We ran r²SCAN on niobium(V) oxide (Nb₂O₅) (P2₁2₁2₁, No. 19) and found that its single-crystal elastic constant C44 is 49.7 GPa, its single-crystal elastic constant C55 is 51.0 GPa and its single-crystal elastic constant C66 is 24.3 GPa.
We ran r²SCAN on InRuNiSc (F4̄3m, No. 216) and found that its 3d-projected local density of states at the Fermi level per eV per scandium atom is 0.22, its 3d-projected local density of states at the Fermi level per eV per nickel atom is 0.37, its 4d-projected local density of states at the Fermi level per eV per ruthenium atom is 0.31, its 5s-projected local density of states at the Fermi level per eV per indium atom is 0.006 and its 5p-projected local density of states at the Fermi level per eV per indium atom is 0.18.
We ran r²SCAN+rVV10 on PbMg₅Li₃Sb₃ (R3m, No. 160) and found that its energy above the convex hull is 8 meV per atom, its cohesive energy is 2.66 eV per atom, its volumetric mass density is 4.00 g cm⁻³ and its heat of formation with spin-orbit effects included is -0.549 eV per atom.
When the (211) surface of In₃BiTe₂ (I4/mmm, No. 139) is calculated with r²SCAN, the specific surface energy is 0.35 J/m².
We ran r²SCAN on PdPt3Zn7 (Cmcm) and found that its optical reflectivity R at 450 nm is 49 %, its optical reflectivity R at 550 nm is 59 %, its optical reflectivity R at 633 nm is 60 % and its optical reflectivity R at 650 nm is 61 %.
We ran r²SCAN on NbZrO₄ (Cmmm, No. 65) and found that its electron effective mass is 1.00 m₀.
When MoSbF₆ (P3̄, No. 147) is calculated with PET-OMat-S (machine-learned potential) (remark: not the ground state), the bulk modulus K is 13 GPa.
When a Mg atom occupying an Y lattice site (MgY) in pyrochlore yttrium pyrogermanate is calculated with r²SCAN with HSE06 band edges (remark: further charges may be stable), the zero-phonon energy for electron capture at a centre of charge 0 is 4.00 eV, the lattice reorganization energy λ (e⁻ capture, initial q = 0) is 1.16 eV, the mean phonon energy E_ph for capture of an electron by the 0 charge state is 59 meV, the Huang–Rhys factor S (lower bound, electron capture, q = 0) is 19.8, the classical barrier height E_b for radiationless electron capture at defect charge 0 is 1.74 eV and the emission peak energy for radiative electron capture in charge state 0 is 2.84 eV.
We ran vdW-DF-cx on PtZr₂Ge₂ (P4/mbm, No. 127) (remark: doubtful: the average over energy may be far from the value at the Fermi level itself, and can even change the other way) and found that its density of states within about 0.4 eV of the Fermi energy is 0.491 states/eV per atom.
We ran r²SCAN+rVV10 on BeZn₃Te₄ (I4̄2m, No. 121) and found that its phonon cutoff frequency is 448 cm^-1, its maximum ω_LO(Γ) is 448 cm^-1, its phonon band center is 165 cm^-1, its T_D derived from the average phonon frequency is 316 K, its maximum phonon gap width Δω_max is 214 cm^-1 and its E_ZPE is 30.7 meV per atom.
We ran r²SCAN on AlGaCu₂Se₂S₂ (C2, No. 5) and found that its lattice thermal conductivity κ_a at 300 K from r2SCAN BTE calculations is 6.08 W/m-K, its κ_L along b at 300 K (r2SCAN, phonon BTE) is 6.21 W/m-K, its κ_L,c(300 K) from DFT (r2SCAN) + phonon BTE is 6.79 W/m-K, its κ-weighted median phonon MFP (r2SCAN, BTE, 300 K) is 166.7 nm, its κ_L (avg., isotopically pure, 300 K, r2SCAN-BTE) is 6.41 W/m-K and its four-phonon scattering fraction for heat-carrying modes at 300 K from the Boltzmann transport equation with r2SCAN is 13.2 %.
When ZrY₂P₃ (I4/mmm, No. 139) (+1% biaxial strain in the (001) plane) is calculated with r²SCAN, the cell length a is 3.959 Å, the length of lattice vector c is 16.53 Å, the volumetric mass density is 4.640 g cm⁻³, the average nearest-neighbour interatomic distance is 2.711 Å, the shortest Zr nearest-neighbour distance is 2.670 Å and the longest Zr bond length in the first coordination shell is 2.800 Å.
When the 119Sn Mössbauer spectrum of Ca2Sn2Bi3 (C2/m) is calculated with r²SCAN+rVV10, the δ_IS (Sn, rel. to CaSnO₃ or SnO₂) is 2.36 mm/s, the tin quadrupole splitting Δ is -1.06 mm/s, the EFG V_zz (Sn) is 12.3 ×10²¹ V/m² and the quadrupole asymmetry parameter for tin is 0.48.
We ran r²SCAN+rVV10 with HSE06 band edges on a Mg-site vacancy (VMg) in Al₂Mg₂Se₅ (P3̄m1, No. 164) (in the growth that favours it most) and found that its formation energy (E_F = E_g/2) is 1.16 eV.
When unstrained SnFe3 (P63/mmc) is measured, the ordered moment is 2.2 μB (for Fe, saturation magnetisation). When SnFe₃ (P6₃/mmc, No. 194) (-0.5% uniaxial strain along [1-100]) is calculated with HISS (remark: doubtful: the cells may be in different spin or electronic states, so their differences needn't come from the stated change), the density of states within about 0.2 eV of the Fermi energy is 0.291 states/eV per atom, the degree of spin polarisation around E_F is -24.50 % and the largest on-site spin moment is 3.008 μ_B.
We ran r²SCAN on AlRuCoTi (F4̄3m, No. 216) and found that its net magnetization is 0.00 μB per atom.